Task: estimate the r2SCAN result for orthorhombic HfZnMgO4 (Imma, orthorhombic).
Answer: mean on-site force constant Φii of Mg 176 N/m, mean on-site force constant Φii of Zn 138 N/m, mean on-site force constant Φii of Hf 399 N/m and mean on-site force constant Φii of O 207 N/m

Task: estimate the r2SCAN shifted to the HSE06 gap result for RbNdO2 (R-3m).
Answer: long-wavelength limit of the optical refractive index n∞ 1.86, electronic contribution to the dielectric constant 3.45, n(589 nm) 1.89, birefringence Δn at long wavelengths 0.081, birefringence at 589 nm 0.089 and Abbe value 36

Task: estimate the r2SCAN result for monoclinic TiNi2Na2S4 (C2/m, monoclinic).
Answer: local magnetic moment on Ni 0.77 μ_B and local magnetic moment on Ti -0.26 μ_B

Task: estimate the PET-MAD-S 1.6 (machine-learned potential) result for monoclinic SnHgCu2Se2STe (Cm, monoclinic).
Answer: bulk modulus 57 GPa

Q: What does r2SCAN+rVV10 give for the (0001) surface of MgAl2Se4 (R-3m) (ending in Se over Al)?
A: The cleavage energy is 14.9 meV Å⁻² and the isotropic part of the surface stress tensor (positive for tension) is 0.1 N/m.

Task: estimate the r2SCAN result for orthorhombic CrGaPt2O8 (Cmmm, orthorhombic) (at a temperature of 300 K).
Answer: ω at 50% κph accumulation 94 cm^-1 and ω at 90% κph accumulation 206 cm^-1

Task: estimate the HSE06 result for α-BiB3O6 (C2).
Answer: calculated minimum direct band gap 5.85 eV, calculated energy gap including spin-orbit interaction 4.86 eV and calculated lowest direct bandgap including spin-orbit interaction 5.14 eV
Measurements on BiB3O6 (C2) find a band gap of 4.55 eV (single crystal).

Task: estimate the r2SCAN+rVV10 result for tetragonal TiK2Br2Cl4 (I4/mmm, tetragonal).
Answer: electron effective mass m* 2.70 m₀

Q: What does r2SCAN give for the (210) surface plane of cubic Sr2NF (Fd-3m, cubic) (Sr-terminated, with Sr2N2F2 beneath)?
A: The out-of-plane displacement of outer strontium atoms (positive away from the slab centre) is -0.07 Å.

Q: What does r2SCAN give for monoclinic RuW2Ta (Pm, monoclinic)?
A: The density ρ is 17.06 g/cm^3, the average nearest-neighbor distance is 2.685 Å, the unit-cell parameter a is 2.784 Å, the unit cell dimension b is 4.425 Å, the cell parameter along the c axis is 5.215 Å and the lattice parameter β (conventional cell) is 100.2 deg.

Task: estimate the G0W0@r2SCAN result for tetragonal AlIn5Hf4 (P4/m, tetragonal).
Answer: τe at 2 eV (G₀W₀) 8.0 fs, electron inelastic mean free path λ at 2 eV in the G0W0 approximation 2.9 nm, electron inelastic mean free path λ at 5 eV in the G0W0 approximation 0.67 nm, G0W0 quasiparticle lifetime of holes 2 eV below the Fermi level 6.3 fs and hole IMFP at 2 eV (G0W0) 2.6 nm

Q: What does r2SCAN give for the 197Au Mössbauer spectrum of TiFe4Au (F-43m)?
A: The electric quadrupole splitting at the gold nucleus is 0.00 mm/s.